First-principles data

| Compound | Space group | System | observed | Theory | Remark | Result |
|---|---|---|---|---|---|---|
| Al6RhTi | P4/mmm | - | - | PBEsol | - | elastic constant C33 195.9 GPa; elastic constant C44 93.09 GPa; Poisson's ratio (Hill average) 0.253; longitudinal speed of sound in a polycrystal 7.219 km/s; transverse speed of sound in a polycrystal 4.153 km/s; elastic Debye temperature 558.5 K |
| PbCrO4 | P21/c | - | - | vdW-DF-cx | - | elastic constant C33 76.7 GPa; elastic constant C44 25.9 GPa; elastic constant C66 17.5 GPa |
| Cs2AgBiBr6 | Fm-3m | - | C44 10.1 GPa (single crystal, 293 K, Brillouin light scattering) | RPBE | - | elastic constant C33 16.3 GPa; elastic constant C44 6.0 GPa; elastic constant C66 6.0 GPa |
| C4SiTa2Zr | P3m1 | - | - | HSE06 | - | elastic constant C33 259.3 GPa; elastic constant C44 50.63 GPa; Poisson's ratio (Hill average) 0.354; longitudinal speed of sound in a polycrystal 5.802 km/s; transverse speed of sound in a polycrystal 2.754 km/s; elastic Debye temperature 386.9 K |
| Rh | - | - | C44 184 GPa (single crystal) | rVV10 | - | elastic constant C33 384 GPa; elastic constant C44 173 GPa; elastic constant C66 173 GPa |
| MoNScSn | P6_3mc | - | - | PBEsol | - | elastic constant C33 264.3 GPa; elastic constant C44 90.42 GPa; Poisson's ratio (Hill average) 0.275; longitudinal speed of sound in a polycrystal 5.851 km/s; transverse speed of sound in a polycrystal 3.258 km/s; elastic Debye temperature 436.5 K |
| CsCl-type AgLa | Pm-3m | - | C44 20.9 GPa (270 K, elastic constant measurement) | PBE+D3 | - | elastic constant C33 65.5 GPa; elastic constant C44 25.3 GPa; elastic constant C66 25.3 GPa |
| B1 LaTe | - | - | - | BEEF-vdW | - | elastic constant C33 134 GPa; elastic constant C44 8.7 GPa; elastic constant C66 8.7 GPa |
| EuGe3Ir | I4mm | - | - | HSEsol | - | elastic constant C33 189 GPa; elastic constant C44 49.0 GPa; elastic constant C66 51.8 GPa |
| NbPd3Zn2 | P4/mmm | - | - | PBEsol | - | elastic constant C33 223.6 GPa; elastic constant C44 105.9 GPa; Drude plasma energy (mean over directions) 5.289 eV; Drude plasma energy (in the basal plane) 5.452 eV; Drude plasma energy (along c) 4.949 eV; resistivity times mean free path, ρλ (mean over directions) 11.57 10⁻¹⁶ Ω m² |
| CNNbTi | R-3m | - | CNNbTi (alloy, Fm-3m): Poisson's ratio 0.22 (sound velocity) | PBEsol | - | elastic constant C33 523.6 GPa; elastic constant C44 215.9 GPa; Poisson's ratio (Hill average) 0.227; longitudinal speed of sound in a polycrystal 9.116 km/s; transverse speed of sound in a polycrystal 5.418 km/s; elastic Debye temperature 823.0 K |
| Be6NiZn | R-3m | - | - | PBEsol | - | elastic constant C33 327.5 GPa; elastic constant C44 73.55 GPa; Poisson's ratio (Hill average) 0.261; longitudinal speed of sound in a polycrystal 7.641 km/s; transverse speed of sound in a polycrystal 4.346 km/s; elastic Debye temperature 697.0 K |
| Ga2NbSb2Zr | P4mm | - | - | HSE06 | - | elastic constant C33 176.4 GPa; elastic constant C44 69.89 GPa; Poisson's ratio (Hill average) 0.263; longitudinal speed of sound in a polycrystal 4.973 km/s; transverse speed of sound in a polycrystal 2.821 km/s; elastic Debye temperature 342.6 K |
| MnO3Si | P2_1/c | - | - | revPBE+D3 | D3 may have made this false | elastic constant C33 228 GPa; elastic constant C44 60.0 GPa; elastic constant C66 47.0 GPa |
| Sc2CSe | P63/mmc | - | - | PBEsol | - | elastic constant C33 250.6 GPa; elastic constant C44 93.86 GPa; Poisson's ratio (Hill average) 0.214; longitudinal speed of sound in a polycrystal 7.155 km/s; transverse speed of sound in a polycrystal 4.318 km/s; elastic Debye temperature 565.7 K |
| hcp Tc | P6_3/mmc | - | - | r²SCANh | - | elastic constant C33 614 GPa; elastic constant C44 102 GPa; elastic constant C66 136 GPa |
| antifluorite BBe2 | - | - | - | r²SCAN+rVV10 | - | elastic constant C33 271 GPa; elastic constant C44 143 GPa; elastic constant C66 143 GPa |
| CaInNSr2 | P4/mmm | - | - | PBEsol | - | elastic constant C33 85.35 GPa; elastic constant C44 35.38 GPa; Drude plasma energy (mean over directions) 2.783 eV; Drude plasma energy (in the basal plane) 2.602 eV; Drude plasma energy (along c) 3.114 eV; resistivity times mean free path, ρλ (mean over directions) 19.97 10⁻¹⁶ Ω m² |
| ZnSiSb2 | I-42d | - | - | rev-vdW-DF2 | - | elastic constant C33 75.93 GPa; elastic constant C44 37.98 GPa; highest zone-centre vibration of the computed cell 325.3 cm⁻¹; Poisson's ratio (Hill average) 0.254; longitudinal speed of sound in a polycrystal 4.248 km/s; transverse speed of sound in a polycrystal 2.440 km/s |
| Co3La2Ru | P6_3/mmc | - | - | PBEsol | - | elastic constant C33 206.8 GPa; elastic constant C44 25.86 GPa; Poisson's ratio (Hill average) 0.382; longitudinal speed of sound in a polycrystal 4.270 km/s; transverse speed of sound in a polycrystal 1.865 km/s; elastic Debye temperature 248.8 K |
| Na2ThAs2 | P-3m1 | - | - | vdW-DF-cx | - | elastic constant C33 56.68 GPa; elastic constant C44 26.64 GPa; Poisson's ratio (Hill average) 0.246; longitudinal speed of sound in a polycrystal 3.852 km/s; transverse speed of sound in a polycrystal 2.236 km/s; elastic Debye temperature 248.6 K |
| Cl2Sr2Te | R-3m | using the Sr2TeBr2 cell parameters | - | rev-vdW-DF2 | - | elastic constant C33 1.60 GPa; elastic constant C44 1.42 GPa; Poisson's ratio (Hill average) 0.165 |
| CuP2Zr | P4/nmm | - | - | PBEsol | - | elastic constant C33 228.9 GPa; elastic constant C44 64.02 GPa; Poisson's ratio (Hill average) 0.294; longitudinal speed of sound in a polycrystal 6.313 km/s; transverse speed of sound in a polycrystal 3.407 km/s; elastic Debye temperature 462.8 K |
| diaspore (AlHO2) | - | - | - | r²SCAN+D4 | - | elastic constant C33 266 GPa; elastic constant C44 101 GPa; elastic constant C66 135 GPa |
| B2Hf3S2Zr | P3m1 | - | - | PBEsol | - | elastic constant C33 311.9 GPa; elastic constant C44 136.4 GPa; Poisson's ratio (Hill average) 0.209; longitudinal speed of sound in a polycrystal 5.728 km/s; transverse speed of sound in a polycrystal 3.474 km/s; elastic Debye temperature 457.8 K |
| rock-salt AgBr | - | - | C44 7.28 GPa (rock salt, single crystal) | r²SCAN+D3 | - | elastic constant C33 74.7 GPa; elastic constant C44 7.1 GPa; elastic constant C66 7.1 GPa |
| Ag2AlBO4 | I-4 | - | - | PBEsol | - | elastic constant C33 184.2 GPa; elastic constant C44 41.83 GPa; Poisson's ratio (Hill average) 0.386; longitudinal speed of sound in a polycrystal 5.876 km/s; transverse speed of sound in a polycrystal 2.537 km/s; elastic Debye temperature 386.6 K |
| MnP-type NiSi | Pnma | - | - | RPBE | - | elastic constant C33 218 GPa; elastic constant C44 101 GPa; elastic constant C66 120 GPa |
| zircon-type LuO4V | I4_1/amd | - | - | HSE06 | - | elastic constant C33 328.6 GPa; elastic constant C44 50.85 GPa; Poisson's ratio (Hill average) 0.327; longitudinal speed of sound in a polycrystal 5.978 km/s; transverse speed of sound in a polycrystal 3.033 km/s; elastic Debye temperature 431.6 K |
| AlB2-type B2Hf | P6/mmm | - | - | r²SCANh | - | elastic constant C33 471 GPa; elastic constant C44 277 GPa; elastic constant C66 287 GPa |
| half-Heusler CoSbZr | - | - | - | r2SCAN | - | elastic constant C33 293 GPa; elastic constant C44 73.0 GPa; elastic constant C66 73.0 GPa |
| chalcopyrite CuGaS2 | - | - | Debye temperature 356 K (limit T to 0 K) | PBEsol | - | elastic constant C33 119.7 GPa; elastic constant C44 52.47 GPa; Poisson's ratio (Hill average) 0.310; longitudinal speed of sound in a polycrystal 5.551 km/s; transverse speed of sound in a polycrystal 2.913 km/s; elastic Debye temperature 368.2 K |